DFT results

ScAl(BO3)2 (space group R-3, #148), for T = 600 K | r2SCAN | cutoff frequency for 50% of the phonon heat transport: 142 cm⁻¹ | cutoff frequency for 90% of the phonon heat transport: 349 cm⁻¹
CdSe (10-10) covered by Ru | r2SCAN | interface energy: 1.52 J/m^2
ordered GeS0.5Te0.5 (space group Cm, #8), (001)-plane biaxial strain: -0.5% | PBEsol (remark: without LO-TO splitting) | highest optical phonon frequency at Γ: 206 cm⁻¹
La4CoZn2 (space group P21/m) | r2SCAN | heat of formation: -0.2 eV per atom
C7H11Cl4N2Sb (space group C2/c, #15) | r2SCAN+rVV10 | energy above hull (E_hull): 148 meV per atom | cohesive energy: 4.24 eV per atom | mass per unit volume: 2.10 g/cm3 | formation energy with SOC: -0.345 eV per atom
CsK2In3F12 (space group R-3m, #166) | r2SCAN | energy above hull (E_hull): 51 meV per atom | cohesive energy: 4.01 eV per atom | mass per unit volume: 3.72 g/cm3
P4/mmm MnPt (110) on top of F-43m CdTe (110) | r2SCAN+rVV10 | closest atomic contact across the interface: 2.66 angstrom | interface dipole barrier: 0.411 eV
CsCl-type MgAu | r2SCAN (remark: metallic, and in good metals electrons carry most of the heat) | electronic contribution to the thermal conductivity at 300 K (Wiedemann–Franz law): 130 W/m·K | B/G ratio: 2.76 | longitudinal sound velocity: 3.62 km s⁻¹ | speed of sound (transverse waves): 1.79 km s⁻¹ | Debye velocity: 2.01 km s⁻¹ | T_Debye: 230 K | minimum lattice thermal conductivity: 0.59 W/m·K
LaLu3Al4O12 (space group Im-3m) | HSE06 | calculated bandgap: 4.7 eV
Ti3Ni4Bi4 (space group I-42m, #121), for T = 600 K | r2SCAN | κ_lat: 3.7 W/m·K | lattice thermal conductivity κl in the absence of isotopic disorder: 3.8 W/m·K | lattice thermal conductivity of a polycrystal with 100 nm grains: 2.4 W/m·K | lattice thermal diffusivity: 1.8 mm²/s | CV/V: 2.08 MJ/(m³ K) | heat-capacity-weighted anharmonic phonon linewidth as a percentage of frequency: 1.1
SrSnS3 (space group Pnma) | HSE06 + SOC | intrinsic Seebeck coefficient along the a axis at 900 K: 532 μV K⁻¹ | Sb (undoped, 900 K): -414 μV K⁻¹ | undoped c-axis Seebeck coefficient at 900 K: -923 μV K⁻¹
AgInTe2 (space group P-4m2), electrons | r2SCAN + SOC (remark: The undoped crystal's own electrons and holes change the coefficient by 10 μV/K or more up to 10¹⁸ per cm³ at 600 K and up to 10¹⁹ at 900 K, and the second set's often at heavier doping and lower temperature too. Those values hang on the gap, and on giving electrons and holes the same relaxation time. r2SCAN usually makes a gap too narrow. HSE06 gives these bands a gap of 0.45 eV) | Seebeck coefficient at 600 K and a carrier concentration of 1e+18 cm⁻³: -142 μV K⁻¹ | Seebeck coefficient at 600 K and a carrier concentration of 1e+19 cm⁻³: -143 μV K⁻¹ | Seebeck coefficient at 600 K and a carrier concentration of 1e+20 cm⁻³: -96 μV K⁻¹
Hf3GeO8 (space group I-42m, #121), substitutional N impurity at the O site (N_O), 8i Wyckoff site with reduced coordinates (0.21, 0.21, 0.41) | r2SCAN with HSE06 band edges | number of unpaired electrons in the +3 charge state: 0.00 | number of unpaired electrons in the +2 charge state: 1 | number of unpaired electrons in the +1 charge state: 0.00 | number of unpaired electrons in the 0 charge state: 1 | number of unpaired electrons in the -1 charge state: 0.00
zinc-blende GaP (space group F-43m), Si on Ga's site next to a vacancy of P | HSE06 (remark: Si_Ga–v_P can rearrange into a lower defect; v_P can rearrange into a lower defect) | pair binding energy for (Si_Ga–V_P)^2+ from Si_Ga^+ + V_P^+ (positive = bound): -0.26 eV | pair binding energy for (Si_Ga–V_P)^0 from Si_Ga^+ + V_P^- (positive = bound): 0.37 eV | pair binding energy for (Si_Ga–V_P)^- from Si_Ga^+ + V_P^2- (positive = bound): 0.99 eV
C40 niobium disilicide (space group P6_422, #181) | r2SCAN | elastic constant C11: 367 GPa | elastic constant C12: 68.5 GPa | elastic constant C13: 81.9 GPa | elastic constant C33: 468 GPa | elastic constant C44: 144 GPa; vs observed: C11 = 380.2 GPa (single crystal, resonant ultrasound spectroscopy), C12 = 75.9 GPa (single crystal, resonant ultrasound spectroscopy), C13 = 88.3 GPa (single crystal, resonant ultrasound spectroscopy), C33 = 468 GPa (single crystal, resonant ultrasound spectroscopy), C44 = 145.3 GPa (single crystal, resonant ultrasound spectroscopy)
Al3NPAs (space group Imm2, #44), (001)-plane biaxial strain: -2% | PET-OMat-S (machine-learned potential) | volume: 17 Å3/atom
Ca2LaPt2PdGa3 (space group Amm2) | PBEsol | mean density of states in a window of roughly ±0.2 eV centred on EF: 0.512 states/eV per atom
Rb4Ce3TbS8 (space group R-3m, #166) | r2SCAN+rVV10 | mean Rb Bader volume: 28.0 Å^3 | mean Ce Bader volume: 20.7 Å^3 | mean Tb Bader volume: 16.7 Å^3 | mean S Bader volume: 34.2 Å^3
Na2SrHfS4 (space group P2/m, #10) | r2SCAN | electron effective mass along [010]: 0.29 m0 | me* (2° from [101]): 1.1 m0 | me* (3° from [10−1]): 6.1 m0
HfAl2Mn3 (space group P4/mmm), +5.4% shear strain between [100] and [001] | HSE06 | mean density of states in a window of roughly ±0.2 eV centred on EF: 0.399 states/eV per atom | spin polarization near EF: -36.17 % | largest local magnetic moment (spin contribution): 4.129 Bohr magnetons | E_strained − E_unstrained: 15.47 meV per atom | shearing stress: 5.404 GPa
Ba3P3O10Cl (space group Pca2_1, #29) | HSE06 | calculated bandgap: 7.0 eV
Immm Ti3B4(001) on R3m InSe(0001) | r2SCAN+rVV10 with HSE06 band edges (remark: this method failed a lab check: a barrier's change between two metals on one substrate) | electron injection barrier: 0.67 eV | hole injection barrier: 0.45 eV
(S8)3(AsBr3) (space group R3m, #160) | r2SCAN+rVV10 | magnitude of the Br quadrupole coupling constant: 412 MHz | highest pure quadrupole resonance frequency of bromine: 206 MHz
C10H22O4 (space group P2_1/c, #14) | r2SCAN+rVV10 | heat of formation: -0.4 eV per atom